Simulation summary

| compound | symmetry | system | theory | remark | result | observed |
|---|---|---|---|---|---|---|
| Pb2Te3 | C2/c, #15 | - | DFT-HSE06 | - | computed bandgap energy 0.82 eV | - |
| SrBiO2I | Cmcm, #63 | - | DFT-r2SCAN | - | mean atomic volume 23.3 Å3/atom | volume = 22.80 Å³/atom (diffraction) |
| RbSmMo2O8 | Pbcn, #60 | point defect Sm_Rb | r2SCAN with HSE06 band edges | further charges may be stable | 300 K emission peak width (FWHM) for capture of a VBM hole by the +1 charge state 0.53 eV | - |
| MnV5O12 | P1 | - | r2SCAN+U | - | theoretical density 4.73 g/cm3 | - |
| MgCdTeSe | R3m, #160 | point defect Li_Cd, defect formation energy minimized over growth conditions | r2SCAN+rVV10 with HSE06 band edges | - | midgap formation energy -0.01 eV | - |
| Cu2AlBSe4 | I-4, #82 | - | DFT-r2SCAN | - | ε_inf 7.82; lattice contribution to the permittivity ε_latt 1.65; refractive index n 2.80; birefringence Δn 0.016; sub-gap reflectivity R 0.224; electronic polarizability volume 25.5 Å³ per formula unit | - |
| cesium strontium fluoride | P4/mbm, #127 | neutral point defect Vac_F (4-fold site), vs. pure elements, 40 atoms/cell | r2SCAN+D3(BJ) | doubtful: it includes the strain energy of another functional's geometry | E_f 6.62 eV | - |
| TiNiCuGa | F-43m, #216 | - | DFT-r2SCAN | - | CIELAB lightness 72; CIE a* -2; b* coordinate in CIELAB colour space -1; metric chroma C*_ab 2 | - |